{"compound": "AlGa2N3", "space_group": "Imm2", "method": "AMSET without the carriers' screening of phonons (r²SCAN's bands fitted to HSE06's, with spin-orbit coupling)", "AMSET hole drift mobility at T = 600 K [cm2/V·s]": 14, "p-type PF_max (AMSET, 600 K) [μW/(cm K²)]": 18.2, "Seebeck coefficient calculated with AMSET at 600 K and a hole concentration of 10¹⁹ cm⁻³ [μV K⁻¹]": 490, "peak p-type ZT at 600 K with an assumed lattice thermal conductivity": 0.70, "second-best-axis μ_p at 600 K computed with AMSET [cm2/V·s]": 12, "Fröhlich scattering rate for holes in the pristine material at 600 K [per ps]": 102.3}
{"compound": "Hg2P2Se6", "space_group": "C2/c", "system": "self-trapped electron", "method": "r²SCAN+rVV10", "remark": "no self-trapped carrier was found", "E_ST [eV]": 0.00}
{"compound": "Ga2VZr6", "space_group": "P-62m", "method": "r2SCAN", "mean atomic volume [Å^3/atom]": 21}
{"compound": "NiCuBaF7", "space_group": "C2", "method": "r²SCAN+U", "ratio of bulk modulus to shear modulus": 2.06, "v_l [km s⁻¹]": 4.74, "shear sound velocity [km s⁻¹]": 2.57, "average speed of sound [km s⁻¹]": 2.87, "Θ_D [K]": 366, "minimum lattice thermal conductivity κ_min [W m-1 K-1]": 1.0}
{"compound": "Sc2H3P3O9", "space_group": "P63/m", "method": "r²SCAN shifted to the HSE06 gap", "n_o(589 nm)": 1.60, "refractive index for 589 nm light polarised parallel to the c-axis": 1.63}
{"compound": "La2FeGaO6", "space_group": "P21/c", "method": "r²SCAN+U", "5d orbital population per La atom (occupied states)": 1.1, "DOS-weighted average of E − E_VBM over occupied La 5d states [eV]": -3.03, "4f orbital population per La atom (occupied states)": 0.2, "DOS-weighted average of E − E_VBM over occupied La 4f states [eV]": -2.18, "3d orbital population per Fe atom (occupied states)": 5.6, "DOS-weighted average of E − E_VBM over occupied Fe 3d states [eV]": -5.80}
{"compound": "Ir3Os3Cr2", "space_group": "Pm", "method": "r2SCAN", "3d orbital population per Cr atom (occupied states)": 5.1, "occupied Cr 3d band center relative to the Fermi level [eV]": -2.42, "5d orbital population per Os atom (occupied states)": 6.9, "occupied Os 5d band center relative to the Fermi level [eV]": -3.72, "5d orbital population per Ir atom (occupied states)": 7.8, "occupied Ir 5d band center relative to the Fermi level [eV]": -4.05}
{"compound": "Ti2RhTe4", "space_group": "C2/m", "method": "r2SCAN", "density [g/cm^3]": 7.12, "energy above the convex hull of competing phases [meV/atom]": 59, "cohesion energy [eV atom⁻¹]": 4.12, "electronic density of states at the Fermi level N(E_F) [per eV per atom]": 0.47}
{"compound": "BiLiO2", "space_group": "Ibam", "system": "hole-type charge carriers", "method": "HSE06 with spin–orbit coupling", "max. power factor/τ (T = 300 K) [×10¹⁰ W/(m K² s)]": 13, "max. power factor/τ (T = 600 K) [×10¹⁰ W/(m K² s)]": 21, "max. power factor/τ (T = 900 K) [×10¹⁰ W/(m K² s)]": 27}
{"compound": "HfZrTiPd4As4", "space_group": "Pm", "method": "r2SCAN", "d_NN(Pd–As) [Å]": 2.43, "d_NN(Zr–As) [Å]": 2.66, "d_NN(Ti–As) [Å]": 2.67, "d_NN(Hf–As) [Å]": 2.73}
{"compound": "Mo6Ta2Ti", "space_group": "P-31m", "method": "r2SCAN", "electric field gradient (EFG) V_zz at titanium nuclei [×10²¹ V/m²]": 1.65, "(V_xx − V_yy)/V_zz at the Ti site": 0.00, "magnitude of the Ti quadrupole coupling constant [MHz]": 9.86, "max. NQR freq. (Ti) [MHz]": 2.11, "electric field gradient (EFG) V_zz at molybdenum nuclei [×10²¹ V/m²]": 0.95, "(V_xx − V_yy)/V_zz at the Mo site": 0.10}
{"compound": "MoHfBa2O6", "space_group": "Fm-3m", "method": "rMS-RPBEl", "mean atomic volume [Å^3/atom]": 14}
{"compound": "ordered Sr0.5Ca0.5O2 (010) surface", "space_group": "C2/m", "system": "slab thickness = 7.1 Å", "method": "HISS", "theoretical VBM–CBM gap [eV]": 4.4}
{"compound": "Na3Ce2NpTe6", "space_group": "C2/m", "method": "r²SCAN+rVV10", "average atomic basin volume of sodium from Bader analysis [Å³]": 10.3, "average atomic basin volume of cerium from Bader analysis [Å³]": 22.8, "average atomic basin volume of neptunium from Bader analysis [Å³]": 24.0, "average atomic basin volume of tellurium from Bader analysis [Å³]": 49.8}
{"compound": "Rh2Ru3V3", "space_group": "Pmmm", "method": "r2SCAN", "average net Bader charge per V atom [e]": 1.12, "average net Bader charge per Ru atom [e]": -0.53, "average net Bader charge per Rh atom [e]": -0.89}
{"compound": "Bi2GeSe4", "space_group": "R-3m", "method": "HSE06 with spin–orbit coupling", "largest eigenvalue of the hole effective mass tensor [mₑ]": 0.56, "hole density-of-states effective mass [mₑ]": 0.22, "valence band effective density of states N_v at 300 K [per cm³]": 2.6e+18}
{"compound": "Fe3Ge", "space_group": "Pm-3m", "method": "PBEsol", "electronic density of states near the Fermi level (within about 0.2 eV) [states/eV per atom]": 0.770, "mean carrier speed at the Fermi energy [10⁵ m/s]": 2.393, "spin polarisation in the vicinity of the Fermi level [%]": -65.52, "largest on-site spin moment [Bohr magnetons]": 2.107, "MCA energy (positive for easy-axis anisotropy) [meV/atom]": 0.000, "magnetocrystalline anisotropy constant K (K > 0 for an easy axis) [MJ/m³]": 0.000, "observed": "ordered moment = 2.2 μB (for Fe, magnetization and Mossbauer spectroscopy)"}
{"compound": "WBi14O24", "space_group": "I4/m", "method": "r2SCAN", "electric field gradient (EFG) V_zz at tungsten nuclei [×10²¹ V/m²]": 123, "(V_xx − V_yy)/V_zz at the W site": 0.10}
{"compound": "Al3CuTi", "space_group": "I4mm", "method": "rev-vdW-DF2", "remark": "doubtful: the average over energy may be far from the value at the Fermi level itself, and can even change the other way", "electronic density of states near the Fermi level (within about 0.2 eV) [states/eV per atom]": 0.418}
{"compound": "AlAs3O9", "space_group": "Cc", "method": "r²SCAN shifted to the HSE06 gap", "refractive index in the long-wavelength limit": 1.72, "electronic contribution to the dielectric constant": 2.94, "index of refraction at 589 nm": 1.74, "long-wavelength birefringence": 0.034, "birefringence value (Δn) at λ = 589 nm": 0.035, "ν_d": 46}
{"compound": "CrCaF4", "space_group": "I4/mcm", "system": "evaluated at temperature T = 300 K", "method": "r²SCAN+U", "third-order force as a percentage of the second-order force for classical thermal displacements": 20, "percentage of the inverse lifetime of heat-carrying phonons due to four-phonon collisions": 10, "Wigner coherence term as a percentage of total κ_L": 10}
{"compound": "SnAu2Te3", "space_group": "Imm2", "method": "r²SCAN+rVV10", "remark": "metallic, and in good metals electrons carry most of the heat", "ratio of bulk modulus to shear modulus": 3.92, "v_l [km s⁻¹]": 3.07, "shear sound velocity [km s⁻¹]": 1.34, "average speed of sound [km s⁻¹]": 1.51, "Θ_D [K]": 142, "minimum lattice thermal conductivity κ_min [W m-1 K-1]": 0.32}
{"compound": "Rh5MnNb4", "space_group": "P4/mmm", "method": "r2SCAN", "d(log moment)/d(log volume)": 0.61, "B [GPa]": 217}
{"compound": "Si", "system": "F interstitial", "method": "r2SCAN", "(-/+) level relative to the valence band maximum [eV]": 0.55}